First-principles data

[PBE+U] filled skutterudite Fe4P12Pr: volume = 14.3 Å³/atom; vs measured: volume = 14.03 Å³/atom (diffraction)